Calculated properties

According to r2SCAN+rVV10 and r2SCAN, ZnTe (F-43m) has a strongest Raman line of 181 cm-1, a strongest Raman line percent of area of 100 and a mean electronic permittivity of 7.83. Experimentally, it has an electronic permittivity of 7.28 (sphalerite).
According to r2SCAN+rVV10 and r2SCAN, AgGaTeSe (Cc) has a strongest Raman line of 152 cm-1, a strongest Raman line percent of area of 66, a strongest Raman line efficiency of 11000 ×10⁻⁹ per cm per sr, a total Raman efficiency of 17000 ×10⁻⁹ per cm per sr and a mean electronic permittivity of 8.90.
According to r2SCAN, NaLa2TaO6 (P21/c) has a strongest Raman line of 430 cm-1, a strongest Raman line percent of area of 11, a strongest Raman line efficiency of 76 ×10⁻⁹ per cm per sr, a total Raman efficiency of 670 ×10⁻⁹ per cm per sr and a mean electronic permittivity of 4.20.
According to r2SCAN, ordered Mg$_{0.5}$Hg$_{0.25}$Cd$_{0.25}$S (I$\bar{4}$2m) has a strongest Raman line of 59 cm-1, a strongest Raman line percent of area of 60, a strongest Raman line efficiency of 730 ×10⁻⁹ per cm per sr, a total Raman efficiency of 1200 ×10⁻⁹ per cm per sr and a mean electronic permittivity of 5.02.
At the r2SCAN level, ScAlO3 perovskite (Pnma) shows a strongest Raman line of 242 cm-1, a strongest Raman line percent of area of 15, a strongest Raman line efficiency of 36 ×10⁻⁹ per cm per sr, a total Raman efficiency of 250 ×10⁻⁹ per cm per sr and a mean electronic permittivity of 4.11.
According to r2SCAN, alpha-N$_4$Si$_3$ has a strongest Raman line of 262 cm-1, a strongest Raman line percent of area of 26, a strongest Raman line efficiency of 16 ×10⁻⁹ per cm per sr, a total Raman efficiency of 60 ×10⁻⁹ per cm per sr and a mean electronic permittivity of 4.02. In the lab, N4Si3 (P63/m) shows an electronic permittivity of 4.
According to r2SCAN, AgGa$_5$S$_4$Se$_4$ (P$\bar{4}$2m) has a strongest Raman line of 237 cm-1, a strongest Raman line percent of area of 45, a strongest Raman line efficiency of 2500 ×10⁻⁹ per cm per sr, a total Raman efficiency of 5500 ×10⁻⁹ per cm per sr and a mean electronic permittivity of 6.28.
According to r2SCAN, tugtupite (AlBeClNa$_4$O$_{12}$Si$_4$) has a strongest Raman line of 464 cm-1, a strongest Raman line percent of area of 19, a strongest Raman line efficiency of 7.6 ×10⁻⁹ per cm per sr, a total Raman efficiency of 40 ×10⁻⁹ per cm per sr and a mean electronic permittivity of 2.25.
According to r2SCAN, Ag$_2$GePbS$_4$ (Ama2) has a strongest Raman line of 352 cm-1, a strongest Raman line percent of area of 25, a strongest Raman line efficiency of 2200 ×10⁻⁹ per cm per sr, a total Raman efficiency of 8800 ×10⁻⁹ per cm per sr and a mean electronic permittivity of 7.71.